formula, space group, system, lab value, theory, remark, result
CsCdIrBr6 (cesium cadmium iridium bromide), "P312, no. 149", -, -, r2SCAN + SOC, -, spin-orbit-induced spin splitting in the valence band 58 meV; spin-orbit-induced spin splitting in the conduction band 5 meV
Y3PdGe3 (yttrium palladium germanide), "C2/m, no. 12", -, -, r2SCAN meta-GGA, -, ⟨ε2^inter⟩ (800–2500 nm) 27
Zn2SnSiN4, "I-4, no. 82", -, -, r2SCAN+D3(BJ), -, lowest zone-center optical phonon frequency (negative if imaginary) 162.6 cm⁻¹; average electronic part of the relative permittivity 5.658; long-wavelength index of refraction (isotropic average) 2.379
Hf2Nb9Tc intermetallic, "Pmm2, no. 25", (010) slab, -, r2SCAN meta-GGA, -, surface energy per unit area 2.2 J m⁻²
W2TiMoTe8 (tungsten titanium molybdenum telluride), "P3m1, no. 156", "Cr substituting for W (Cr(W)) (site 1 of 2), 1 in 6", -, r2SCAN meta-GGA, -, DOS within ~0.4 eV of EF 0.220 states/eV per atom; spin polarization ratio near the Fermi energy -4.45 %; total magnetic moment per cell 0.110 μ_B; largest local magnetic moment (spin contribution) 2.532 μ_B
manganese disilicide (MnSi2), "P6222, no. 180", -, -, LDA (VWN), -, calculated band gap 0.0 eV
ZnCoF6, R-3, "(01-12) surface, ending in F over 2 F", -, r2SCAN+U, -, atom-projected moment m of the Co atoms closest to the surface 0.83 μ_B
C2H6ClCuN7, "P21/c, no. 14", -, -, r2SCAN+rVV10, -, shear modulus 7.4 GPa; E 19.2 GPa; Poisson's ratio 0.31; ρ_calc 2.15 g cm⁻³; hydrostatic bulk modulus 16.3 GPa; universal anisotropic index 1.1
Ba3Ir2O9, R-3c, -, -, r2SCAN meta-GGA, -, electron effective mass for density of states calculations 16 m_0; effective conduction band density of states (300 K) 1.6e+21 cm^-3; splitting between the lowest CB and the next like-spin CB 0.00 eV; mh* 4.5 m_0; hole DOS mass mdh 11 m_0; 300 K effective density of valence-band states NV 9.5e+20 cm^-3
elemental tantalum (Ta), "P2/m, no. 10", pH: 7, -, "a Pourbaix diagram (r2SCAN, with tabulated energies of ions and oxides)", -, "Pourbaix decomposition energy at pH 7 and 1.23 V 9.95 eV atom⁻¹; mole fraction of constituent elements other than O and H leached or evolved as gas at 1.23 V, pH 7 0.00 %; Pilling–Bedworth ratio for the O-containing solids formed at pH 7 and 1.23 V 2.3"
TaMnPt2 intermetallic, "Pmmm, no. 47", -, -, r2SCAN meta-GGA, -, nearest-neighbour Mn–Pt distance 2.78 Å; Pt–Pt nearest-neighbor distance 2.78 Å; nearest-neighbour Ta–Pt distance 2.79 Å
N, P63/mmc, -2% biaxial strain in the (0001) plane, "N2 (Pa-3): optical gap = 8.5 eV (film, 6 K, VUV absorption)", DFT-LDA, -, calculated minimum direct band gap 6.230 eV
CoNi14Ru intermetallic, "Amm2, no. 38", -, -, r2SCAN meta-GGA, -, magnetic moment on the cobalt atom 2.02 μ_B; magnetic moment on the ruthenium atom 1.22 μ_B
GeAsS, "Pnna, no. 52", "vacancy on the Ge sublattice (V(Ge)), site 4c at 0.25 0 0.24, in the growth that favours it most", -, r2SCAN+rVV10 with HSE06 band edges, further charges may be stable, defect formation energy at mid-gap 2.14 eV
K3PmY2Te6 (potassium promethium yttrium telluride), "C2/m, no. 12", -, -, HSE06 hybrid DFT, 4f levels left out, calculated minimum vertical gap between the valence and conduction bands 2.57 eV; calculated fundamental gap including spin–orbit effects 1.64 eV; calculated minimum vertical band gap in the presence of SOC 2.45 eV
Tl2BaSn2Se4, C2/m, -, -, r2SCAN+rVV10, -, occupied Sn 5s band center relative to the valence band maximum -6.85 eV; tin 5p occupation number per atom 2.1; selenium 4p occupation number per atom 4.7; occupied Se 4p band center relative to the valence band maximum -2.75 eV